DFT results

r²SCAN predicts that Sr₂Pd₂Ag₃ in #12 has a ħω_p of 4.01 eV, a root mean square (RMS) electron velocity on the Fermi surface of 6.30 ×10⁵ m/s, a ρ0λ product of 20.3 ×10⁻¹⁶ Ω m², a lowest free-carrier plasma energy of 3.61 eV, a largest principal plasma frequency of 4.33 eV and a resistivity × MFP along the best axis of 17.3 ×10⁻¹⁶ Ω m². r²SCAN predicts that Hg₂GeTe₄ in #82 has a harmonic mean of the directional hole effective masses of 0.144 m_e. When it is measured, the hole mass is 0.21 m_e (polycrystal, 323 K, density-of-states mass from Seebeck and Hall data). r²SCAN gives BaIr2BAs in I4mm a B0 of 102 GPa. r²SCAN predicts that Sr₂PdTl₃ in #8 has a theoretical density of 8.66 g/cm3, an energy relative to the most stable decomposition products of 8 meV atom⁻¹, a cohesive energy of 2.83 eV per atom and a total density of states (TDOS) at EF of 0.34 per eV per atom.